tetragonal Sc<sub>3</sub>Be<sub>4</sub>B<sub>4</sub> (I4/mmm) by DFT (PBEsol) (remark: the magnetic order is undecided) => largest atomic magnetic moment 0.07 Bohr magnetons, magnetisation μ<sub>0M</sub> 0.03 T, Fermi-level spin polarization magnitude 59 %, ferromagnetic stabilization energy relative to the lowest competing magnetic order 3 meV per magnetic atom
cubic NaBa<sub>2</sub>OsO<sub>6</sub> (Fm-3m) by r2SCAN meta-GGA => largest atomic magnetic moment 0.44 Bohr magnetons, magnetisation μ<sub>0M</sub> 0.08 T, Fermi-level spin polarization magnitude 97 %, ferromagnetic stabilization energy relative to the lowest competing magnetic order 10 meV per magnetic atom; vs expt.: saturation moment per atom 0.02 μB (magnetization)
BaCrSe2 (Pmmn) by r2SCAN meta-GGA (remark: the magnetic order is undecided) => largest atomic magnetic moment 3.49 Bohr magnetons, magnetisation μ<sub>0M</sub> 0.42 T, Fermi-level spin polarization magnitude 100 %, ferromagnetic stabilization energy relative to the lowest competing magnetic order 1 meV per magnetic atom
orthorhombic ZnFeMoO<sub>4</sub> (Imma) by r²SCAN+U => largest atomic magnetic moment 3.99 Bohr magnetons, magnetisation μ<sub>0M</sub> 0.00 T, ferromagnetic stabilization energy relative to the lowest competing magnetic order -137 meV per magnetic atom
monoclinic LaGdO<sub>3</sub> (P2<sub>1</sub>/c) by r2SCAN meta-GGA => largest atomic magnetic moment 6.84 Bohr magnetons, magnetisation μ<sub>0M</sub> 0.00 T, ferromagnetic stabilization energy relative to the lowest competing magnetic order -2 meV per magnetic atom
tetragonal CsV<sub>2</sub>HS<sub>2</sub> (P4/mmm) by r²SCAN+rVV10 => largest atomic magnetic moment 1.65 Bohr magnetons, magnetisation μ<sub>0M</sub> 0.00 T, ferromagnetic stabilization energy relative to the lowest competing magnetic order -406 meV per magnetic atom
ThScSb (I4/mmm) by r2SCAN meta-GGA => largest atomic magnetic moment 0.57 Bohr magnetons, magnetisation μ<sub>0M</sub> 0.00 T, Fermi-level spin polarization magnitude 0.0 %, ferromagnetic stabilization energy relative to the lowest competing magnetic order -8 meV per magnetic atom
orthorhombic Fe<sub>3</sub>Pt<sub>2</sub>Ga (Cmmm) by r²SCAN+rVV10 => largest atomic magnetic moment 3.07 Bohr magnetons, magnetisation μ<sub>0M</sub> 1.34 T, Fermi-level spin polarization magnitude 27 %, ferromagnetic stabilization energy relative to the lowest competing magnetic order 67 meV per magnetic atom
triclinic Na<sub>3</sub>VNF<sub>5</sub> (P-1) by r²SCAN+U => largest atomic magnetic moment 1.61 Bohr magnetons, magnetisation μ<sub>0M</sub> 0.00 T, ferromagnetic stabilization energy relative to the lowest competing magnetic order -317 meV per magnetic atom
tetragonal VMnIr<sub>2</sub> (P4/mmm) by r2SCAN meta-GGA => largest atomic magnetic moment 3.73 Bohr magnetons, magnetisation μ<sub>0M</sub> 0.00 T, Fermi-level spin polarization magnitude 0.0 %, ferromagnetic stabilization energy relative to the lowest competing magnetic order -97 meV per magnetic atom
orthorhombic Cr<sub>2</sub>GeAsO<sub>8</sub> (Imm2) by r2SCAN meta-GGA => largest atomic magnetic moment 2.14 Bohr magnetons, magnetisation μ<sub>0M</sub> 0.00 T, ferromagnetic stabilization energy relative to the lowest competing magnetic order -7 meV per magnetic atom
rhombohedral Ni<sub>3</sub>UO<sub>6</sub> (R-3) by r²SCAN+rVV10 => largest atomic magnetic moment 1.61 Bohr magnetons, magnetisation μ<sub>0M</sub> 0.00 T, ferromagnetic stabilization energy relative to the lowest competing magnetic order -2.5 meV per magnetic atom
Mn(NH3)S (P21/m) by r²SCAN+rVV10 => largest atomic magnetic moment 3.88 Bohr magnetons, magnetisation μ<sub>0M</sub> 0.00 T, ferromagnetic stabilization energy relative to the lowest competing magnetic order -221 meV per magnetic atom
tetragonal NaMn<sub>2</sub>As<sub>2</sub> (I4/mmm) by r2SCAN meta-GGA => largest atomic magnetic moment 3.73 Bohr magnetons, magnetisation μ<sub>0M</sub> 0.00 T, Fermi-level spin polarization magnitude 0.0 %, ferromagnetic stabilization energy relative to the lowest competing magnetic order -309 meV per magnetic atom
monoclinic Na<sub>11</sub>Ni<sub>5</sub>O<sub>16</sub> (Cm) by r²SCAN+U => largest atomic magnetic moment 0.76 Bohr magnetons, magnetisation μ<sub>0M</sub> 0.04 T, ferromagnetic stabilization energy relative to the lowest competing magnetic order 1 meV per magnetic atom
Li2Fe4O7 (P21) by r²SCAN+U => largest atomic magnetic moment 3.72 Bohr magnetons, ferromagnetic stabilization energy relative to the lowest competing magnetic order -287.6 meV per magnetic atom